Computed values

| Compound | Space group | System | lab value | Functional | Calculated band gap E_g [eV] |
|---|---|---|---|---|---|
| VZrTiN3 | I4mm | - | - | SCAN | 0.0 |
| TaAgBa₃O₆ | R-3c | - | - | HSE06 | 4.2 |
| LiGeBr3 | Pnma | - | - | DD-r2SCANH with spin-orbit coupling | 4.8 |
| Ag₂KSbS₄ | I-42m | - | - | HSE06 | 1.4 |
| PbSb2O6 | P-31m | at 12 GPa | PbSb2O6 (P-31m) at ambient pressure: band gap = 3.54 eV (powder, UV-vis diffuse reflectance) | GLLB-SC | 3.0 |
| orthorhombic PbCsBr₃ | Pnma | -1% uniaxial strain along [100] | - | HSEsol | 3.6 |
| TaLi₃S₄ | I-42m | - | - | r2SCANh | 3.0 |
| Al₃Ga₂Pt₃Si | P3m1 | - | - | r2SCAN | 0.0 |